[PBEsol ΔSCF, scaled to measurement] Ba4SrH4(CN2)3 (space group Pba2): estimated lowest 4f→5d absorption energy of Ce³⁺ = 2.36 eV
[r²SCAN+U ΔSCF, scaled to measurement] frankdicksonite (barium difluoride): estimated lowest 4f→5d absorption energy of Ce³⁺ = 4.22 eV
[PBEsol ΔSCF, scaled to measurement] BaCa4Si2N6 (space group C2/c): estimated lowest 4f→5d absorption energy of Ce³⁺ = 1.88 eV
[PBEsol ΔSCF, scaled to measurement] γ-C2S, site: Ca2: estimated lowest 4f→5d absorption energy of Ce³⁺ = 3.35 eV